First-principles data

Calculations on KTmMgBr6 (space group P-31c) with hybrid DFT (HSE06) (remark: 4f levels left out) yield a computed band-gap energy of 5.7 eV.

With DFT (r2SCAN), we obtain for LaMn2Ge2N (space group Cmmm) (-2% biaxial strain in the (001) plane) a V/N of 16 Å3/atom.

With r²SCAN+rVV10, we obtain for Ba3ScBi3 (space group Cmce) a principal EFG component Vzz at the Sc site of 2.06 ×10²¹ V/m², an EFG asymmetry (Sc) of 0.04, an unsigned quadrupole coupling constant (QCC) of Sc of 10.9 MHz and a highest zero-field quadrupole resonance frequency of the Sc nuclei of 2.34 MHz.

With r²SCAN+U, we obtain for Cs3ThU2O9 (space group P3m1) a hull distance of 72 meV atom⁻¹ and a crystal density of 7.90 g/cc.

With DFT (r2SCAN), we obtain for Pd6AuZn (space group C2/m) an imaginary part of the interband dielectric function at 0.5 eV of 85, an imaginary part of the interband dielectric function at 0.75 eV of 61, an imaginary part of the interband dielectric function at 1 eV of 43, an imaginary part of the interband dielectric function at 1.25 eV of 38, an imaginary part of the interband dielectric function at 1.5 eV of 30 and an imaginary part of the interband dielectric function at 2 eV of 19.

With DFT (r2SCAN), we obtain for Cr2Pd5Pt5 (space group C2/m) a computed band-gap energy of 0.0 eV.

Calculations on ScTaNbO6 (space group P42nm) with DFT (r2SCAN) yield a magnetization M of 0.0 μB per atom.

With DFT (r2SCAN), we obtain for hexagonal diplatinum silicide a Pt 5d contribution to N(EF) in states per eV per Pt atom of 0.13 and a Si 3p contribution to N(EF) in states per eV per Si atom of 0.18.

With hybrid DFT (HSE06), we obtain for the point defect Cl_i in glassy Sr20Ti20O60 (at.%) (mean over sites) (remark: this method missed its lab check; a learned potential made the glass; only 1 of 6 sites gave a value) an E_vert(-1→0) referenced to the valence band maximum of 0.08 eV and a vertical CTL (-1 → 0) depth from the CBM of 4.92 eV.

Calculations on SrC18 (space group P-62m) with r²SCAN+rVV10 yield a bare plasma frequency ωpl of 4.15 eV, a root-mean-square Fermi velocity of 7.24 ×10⁵ m/s, a ρλ of 21.1 ×10⁻¹⁶ Ω m², a lowest Drude plasma frequency of 0.13 eV, a largest intraband plasma frequency of 5.08 eV and a product of resistivity and electron mean free path along the most favourable axis of 14.1 ×10⁻¹⁶ Ω m².

With rVV10, we obtain for B2 MgAg (space group Pm-3m) a V/N of 19 Å3/atom. In experiments on MgAg (Pm-3m), the volume is 18.00 Å³/atom (diffraction).

Calculations on TiAl on Si(111) with r²SCAN with HSE06 band edges (remark: this method failed a lab check: a barrier's change between two nitrides or other such compounds on Si or Ge) yield an n-type Schottky barrier height of 0.622 eV and a p-type Schottky barrier height of 0.497 eV.

With HSE06 with spin–orbit coupling, we obtain for holes in HgCd3Te4 (space group I-42m) a thermoelectric power at 300 K and a carrier density of 1e+18 cm⁻³ of 454 μV/K, a thermoelectric power at 300 K and a carrier density of 1e+19 cm⁻³ of 260 μV/K, a thermoelectric power at 300 K and a carrier density of 1e+20 cm⁻³ of 98 μV/K and a thermoelectric power at 300 K and a carrier density of 1e+21 cm⁻³ of 28 μV/K.

Calculations on B5N3PAs (space group Imm2) with GFN1-xTB (tight binding) yield a transverse acoustic velocity vT in polycrystalline form of 7.152 km s⁻¹ and a ΘD (elastic) of 1156 K.

Calculations on TaNbC (space group P31m) with SevenNet-0 (machine-learned potential) (remark: without LO-TO splitting) yield a maximum zone-center phonon frequency (no LO-TO splitting) of 566 1/cm.

With r²SCAN with HSE06 band edges, we obtain for the point defect V_Cd in AgCd2GaS4 (space group Pmn21) (remark: further charges may be stable) a 300 K emission peak width (FWHM) for capture of a CBM electron by the -1 charge state of 0.32 eV.

With r²SCAN with spin–orbit coupling, we obtain for holes in Ag8Te3Se (space group P1) (remark: The undoped crystal's own electrons and holes change the coefficient by 10 μV/K or more up to 10¹⁹ per cm³ at 600 K and up to 10²⁰ at 900 K, and the second set's often at heavier doping and lower temperature too. Those values, of which some even have their sign reversed, hang on the gap, and on giving electrons and holes the same relaxation time. r2SCAN usually makes a gap too narrow. HSE06 gives these bands a gap of 0.56 eV) a maximum S²σ/τ at 300 K of 11 ×10¹⁰ W/(m K² s), a maximum S²σ/τ at 600 K of 20 ×10¹⁰ W/(m K² s) and a maximum S²σ/τ at 900 K of 26 ×10¹⁰ W/(m K² s).

With DFT (r2SCAN), we obtain for MoPt9Cu2 (space group P4/mmm) an imaginary part of the interband dielectric function at 0.5 eV of 117, an imaginary part of the interband dielectric function at 0.75 eV of 83, an imaginary part of the interband dielectric function at 1 eV of 71, an imaginary part of the interband dielectric function at 1.25 eV of 68, an imaginary part of the interband dielectric function at 1.5 eV of 60 and an imaginary part of the interband dielectric function at 2 eV of 30.

Calculations on K2MnGeCl6 (space group P-1) with r²SCAN+U+rVV10 yield an electron DOS mass mde of 1.2 m₀, an effective density of states at the conduction band edge at 300 K of 3.4e+19 cm^-3, a separation between the lowest conduction band and the next one of the same spin of 0.29 eV, a hole effective mass mp* of 1.5 m₀, a DOS effective mass m*_DOS (holes) of 1.9 m₀ and a Nv at 300 K of 6.7e+19 cm^-3.

With r²SCAN+rVV10, we obtain for bilayer MoO3 a separation energy per unit area of 0.393 J m⁻², an interlayer shear force constant per unit area of 76.7 GPa/nm and a vertical distance between the layers' facing surface atoms of 0.696 Å.

Calculations on C6H10Cl4CuN8 (space group P21/c) with r²SCAN+rVV10 yield a principal EFG component Vzz at the Cu site of -9.28 ×10²¹ V/m², an EFG asymmetry (Cu) of 0.04, an unsigned quadrupole coupling constant (QCC) of Cu of 49.4 MHz and a highest zero-field quadrupole resonance frequency of the Cu nuclei of 24.7 MHz.

Calculations on LaAgGa6 (space group P4/mmm) with DFT (r2SCAN) yield a lightness in the CIE L*a*b* color space of 81, a CIE 1976 a* coordinate of 1, a b* value of -4 and a colour coordinate C* (CIELAB) of 4.

Calculations on V3AuN (space group Imma) with DFT (r2SCAN) yield an electron occupation of the 3d subshell per vanadium atom of 3.8, a normalized first moment of the occupied V 3d projected density of states about EF of -2.09 eV, an electron occupation of the 5d subshell per gold atom of 9.5, a normalized first moment of the occupied Au 5d projected density of states about EF of -5.40 eV, an electron occupation of the 2p subshell per nitrogen atom of 4.1 and a normalized first moment of the occupied N 2p projected density of states about EF of -6.24 eV.

With DFT (r2SCAN), we obtain for Sc2RhCuIn4 (space group Amm2) a reflection dip wavelength λ_dip of 570 nm and a reflectance R(λ_dip) of 46 %.